First-principles data

FrAgCu2S2 (francium silver copper sulfide) (C2/c), chemically ordered, P-1 by LAK (remark: doubtful: it includes the strain energy of another functional's geometry) -> formation energy per atom -0.69 eV per atom
intermetallic Hf5Zn4Al (P4/mmm) by r²SCAN -> reflectivity for light of wavelength 450 nm 56 %, reflectivity for light of wavelength 550 nm 56 %, reflectivity for light of wavelength 633 nm 56 %, reflectivity for light of wavelength 650 nm 56 %
PS (P21/c) by r2SCAN+rVV10 -> ∂Eg/∂p -205 meV/GPa, calculated ∂Eg/∂(ln V) 2.34 eV, calculated volume deformation potential of the minimum direct band gap 2.29 eV, incompressibility K 11.4 GPa
ScCoRh2C (P4/mmm) by r²SCAN -> imaginary part of the interband dielectric function at 0.5 eV 37, imaginary part of the interband dielectric function at 0.75 eV 41, imaginary part of the interband dielectric function at 1 eV 33, imaginary part of the interband dielectric function at 1.25 eV 24, imaginary part of the interband dielectric function at 1.5 eV 23, imaginary part of the interband dielectric function at 2 eV 24
Mn2Fe2IrPtAl2 (P-4m2), 193Ir Mössbauer spectrum by r²SCAN -> iridium isomer shift referenced to metallic iridium 0.54 mm/s
beta-Zr2N2S by HSE06+SOC -> intrinsic electrical conductivity in the a direction divided by the relaxation time at 900 K 0.00078 ×10¹⁸ per Ω m s, intrinsic c-axis conductivity per unit relaxation time (σc/τ) at T = 900 K 0.00057 ×10¹⁸ per Ω m s
melt-quenched amorphous HfO2–SiO2–La2O3 (73.2 mol% HfO2, 23.7 mol% SiO2, 3.1 mol% La2O3) by r²SCAN (remark: a learned potential made the glass) -> low-frequency dielectric constant 15.629
intermetallic Sc3NiAu2Zn3 (P-62m) by r²SCAN -> imaginary part of the interband dielectric function at 3 eV 10, imaginary part of the interband dielectric function at 5 eV 6.3
Cs2Pb2Po(CO3)F2 (P3m1) by r²SCAN -> magnetic moment per atom 0.00 Bohr magnetons per atom
Co4Ni3Pt (Pmma) by r²SCAN -> formation energy per atom -0.04 eV per atom
wurtzite CdS, Co replacing Cd by r2SCAN+rVV10 with HSE06 band edges -> charge-state transition level (0/+) referenced to the VBM 0.22 eV, charge-state transition level (0/+) under the CBM 2.01 eV
Ti2Ta5 (I4/mmm) by r²SCAN -> slope of ln(magnetic moment) vs. ln(volume) 3.53, incompressibility K 161 GPa
NiIr2 (P-3m1) by r²SCAN -> average atomic basin volume of nickel from Bader analysis 10.2 Å3, average atomic basin volume of iridium from Bader analysis 14.7 Å3
In4AlP4As(100) (I-4m2), 4.1 Å thick layer by HSE -> conduction band minimum below the vacuum level 3.40 eV
Hf3NbC2N2 (R-3m) by r²SCAN -> zz component of the Nb electric-field-gradient tensor in its principal axis system -1.73 ×10²¹ V/m², Nb quadrupolar asymmetry parameter ηQ 0.00, magnitude of e²qQ/h at the Nb site 13.4 MHz, frequency of the uppermost Nb NQR line 2.23 MHz, zz component of the C electric-field-gradient tensor in its principal axis system 0.21 ×10²¹ V/m², C quadrupolar asymmetry parameter ηQ 0.00
amorphous Ga46Zn32Mg22 oxide by r2SCAN+rVV10 (remark: a learned potential made the glass) -> ρ 4.806 g/cc, modulus of elasticity 99.359 GPa, average cation coordination number 4.351, mean bond length ⟨d⟩ 1.943 angstrom, formation energy E_f -2.052 eV per atom
intermetallic Ca8ZnAl2 (C2/m) by r²SCAN -> elastic modulus c11 42.5 GPa, elastic modulus c12 17.1 GPa, elastic modulus c13 11.5 GPa, elastic modulus c22 52.8 GPa, elastic modulus c23 22.6 GPa, elastic modulus c33 41.5 GPa
Sc2MoO5 (scandium molybdenum oxide) (P63/mmc) by r²SCAN (remark: the magnetic order is undecided) -> largest atomic magnetic moment 0.46 Bohr magnetons, saturation magnetic polarisation Js 0.12 T, magnitude of the spin polarisation of the Fermi-level density of states 81 %, energetic preference for ferromagnetism over the lowest-lying alternative ordering 0.0 meV per magnetic atom
TiNiSb (titanium nickel antimonide) (F-43m) by LAK -> unit-cell edge length a 6.004 angstrom; vs experiment: a = 5.878 Å (diffraction)
Pb (111)/anatase-structured TiO2 (101) by r2SCAN+rVV10 (remark: this method failed a lab check: a work of adhesion's change between two substrates) -> ideal work of separation 0.44 J/m^2, adhesion energy Wad (capped at twice the metal's surface energy) 0.44 J/m^2, equilibrium contact angle 93 degrees
Sc3CuZn3Si2 (scandium copper zinc silicide) (P31m), Sn replacing Si, on 1 of 6 sublattice sites by optB88-vdW (remark: doubtful: it includes the strain energy of another functional's geometry) -> energy of substitution 0.98 eV
CuHg2InS4 (copper mercury indium sulfide) (Pmn21), missing Hg atom, at the allowed chemical potentials that minimize its formation energy by r2SCAN with HSE06 band edges -> energy of formation for net charge +2 with the electron chemical potential at the VBM 1.90 eV, energy of formation for net charge 0 with the electron chemical potential at the VBM 1.80 eV, energy of formation for net charge -2 with the electron chemical potential at the VBM 2.29 eV
intermetallic Mg6Rh2Pd (P-3m1) by r²SCAN -> absorption cross section per unit volume of a small sphere in water from 400 to 700 nm 22 μm²/μm³, absorption cross section per unit volume of a small sphere in water from 700 to 1350 nm 5.6 μm²/μm³
Pd2OF3 (Pm) by PBEsol+U -> maximum TSM electromechanical coupling k² 0.5 %, largest effective transverse piezoelectric coefficient of a clamped film 0.20 C/m2, (e31,f²/ε)_max 0.33 GPa
FeBON (P4/nmm) by r²SCAN -> bare Drude plasma energy 1.54 eV, minimum unscreened plasma energy over polarizations 0.36 eV, energy of the lowest plasmon mode 5.15 eV, solar absorptivity of the opaque material 66 %, daylight transmittance of a 10 nm film 58 %, hyperbolic spectral bandwidth Δ(ħω) 0.00 eV
cubic perovskite SrFeO3 (Pm-3m) by HSE (remark: without LO-TO splitting) -> highest optical phonon frequency at Γ 533 cm⁻¹; vs experiment: highest zone-centre phonon = 559 cm⁻¹ (cubic perovskite, 300 K, far-infrared ellipsometry)
Mg2GeO4 (Pnma), Cl on O's site, site 8d at 0.16 0.52 0.27 by r2SCAN with HSE06 band edges -> charge-state transition level (-/+) referenced to the VBM 4.51 eV
SrRh3Si7 (strontium rhodium silicide) (R-3c) by r²SCAN -> real part of the relative permittivity at 633 nm 9.5, imaginary part of the relative permittivity at 633 nm 16
Y4SbTe3 (Cmmm) by r2SCAN+rVV10 -> elastic modulus c44 16.8 GPa, elastic modulus c55 74.9 GPa, elastic modulus c66 17.1 GPa
ZrSe2 (zirconium selenide) (P-3m1) by HSE06+D3 -> formation energy per atom -1.54 eV per atom
C2H6KNO4S2 (P21/c) by r2SCAN+rVV10 -> average volume per atom 11.1 Å^3/atom; vs experiment: volume = 11.51 Å³/atom (diffraction)
SrCdAsI (R-3m), (0001) plane strained biaxially by +2% by HSE06+D3(BJ) -> average volume per atom 31.5 Å^3/atom